DFT results

K$_{2}$SCl$_{4}$Br$_{2}$ [I4/m]; PBEsol+D3(BJ); average electron effective mass 0.57 m0
Rb$_{3}$NpPu$_{3}$S$_{8}$ [R$\bar{3}$m]; r2SCAN+rVV10; average electron effective mass 3.60 m0
CsTlGeSeS$_{2}$ [C2/m]; r2SCAN+rVV10; average electron effective mass 1.10 m0
manganese diiodide (MnI$_{2}$) [C2/m], cell parameters taken from MnAt$_{2}$; r2SCAN+rVV10; average electron effective mass 0.92 m0
Rb7Cu3O8 [P1]; r²SCAN; average electron effective mass 13.00 m0
RbLiBaF$_{4}$ [Cmcm]; r²SCAN; average electron effective mass 0.59 m0
TlZnSbBr$_{6}$ [P312]; PBEsol; average electron effective mass 1.14 m0
C2H6O2 [P212121]; HSE06+D3(BJ); average electron effective mass 1.48 m0
K2AuF [R-3m]; PBEsol; average electron effective mass 0.48 m0
HfSnO$_{4}$ [Pm]; HSEsol (remark: doubtful: the cells may differ in a second way, such as a distortion that only some of them made, so their differences needn't come from the stated change); average electron effective mass 0.33 m0
C$_{22}$H$_{28}$K$_{2}$O$_{14}$ [P$\bar{1}$]; r2SCAN+rVV10; average electron effective mass 6.60 m0
bismuthinite (bismuth trisulfide) [Pnma], -3% strain along the [001] axis, no transverse cell relaxation; rev-vdW-DF2; average electron effective mass 0.44 m0; vs experimental value: Bi2S3 (Pnma): electron mass 0.76 m_e (polycrystal, 3.4e+19 carriers per cm³, 295 K)
C$_{2}$H$_{6}$Br$_{5}$SeTa [Cmc2$_{1}$], biaxial ε$_{∥}$ = -0.8%, (100) plane; r2SCAN+D3(BJ) (remark: doubtful); average electron effective mass 3.72 m0
Sr2LuSbO6 [C2/m]; TASK; average electron effective mass 0.47 m0
C$_{12}$H$_{9}$F$_{3}$N$_{2}$Si [P$\bar{1}$]; r2SCAN+rVV10; average electron effective mass 3.30 m0
Ca$_{4}$Nb$_{2}$O$_{9}$ [P1]; r²SCAN; average electron effective mass 2.00 m0